h-BN was studied in r2SCAN+rVV10, where its formation energy equals -1.4 eV per atom. Experiment gives it a formation enthalpy of -254.4 kJ/mol (hexagonal, 298 K).
Within TM, ScAsSSe3 (space group P1) is found to have a formation energy of -0.6 eV per atom.
Within DFT-r2SCAN, La4Rh2Au (space group I-42d) is found to have a formation energy of -0.8 eV per atom.
CsCeCdSe3 (space group Cmcm) was studied in r2SCAN0, where its formation energy equals -1.8 eV per atom.
Within DFT-r2SCAN, NiPt6Sn (space group P4/mmm) is found to have a formation energy of -0.2 eV per atom.
Ca3YIn12 (space group P4/mmm) was studied in DFT-r2SCAN, where its formation energy equals -0.4 eV per atom.
AlGa3SiO8 (space group Cm) was studied in MACE-MPA-0 (machine-learned potential), where its formation energy equals -2.4 eV per atom.
LaY2Ni4In2 (space group C2/m) was studied in DFT-r2SCAN, where its formation energy equals -0.4 eV per atom.
Within DFT-r2SCAN, Sr5(AsO4)3(O2) (space group P63/m) is found to have a formation energy of -2.4 eV per atom.
Within PET-OMAD-S (machine-learned potential), Li6Cl2I3Br (space group P1) is found to have a formation energy of -1.5 eV per atom.
Fe5Al2 (space group R-3m) was studied in DFT-PBEsol, where its formation energy equals -0.2 eV per atom.
K2GaNp3O12 (space group P-1) was studied in r2SCAN+U, where its formation energy equals -2.6 eV per atom.
Within DFT-r2SCAN, CrN (space group Cmcm) is found to have a formation energy of -0.8 eV per atom. Experiment gives CrN (Fm-3m) a formation enthalpy of -29 kcal/mol (298 K).
Mg3Zr2Cu4 (space group P-3m1) was studied in DFT-r2SCAN, where its formation energy equals -0.1 eV per atom.
Within DFT-r2SCAN, Sr2Pt4Zn3Sb (space group P-4m2) is found to have a formation energy of -0.8 eV per atom.
Within vdW-DF2, SnF4 (space group I4/mmm) is found to have a formation energy of -2.5 eV per atom. Measurements on it find a formation enthalpy of -1171 kJ/mol.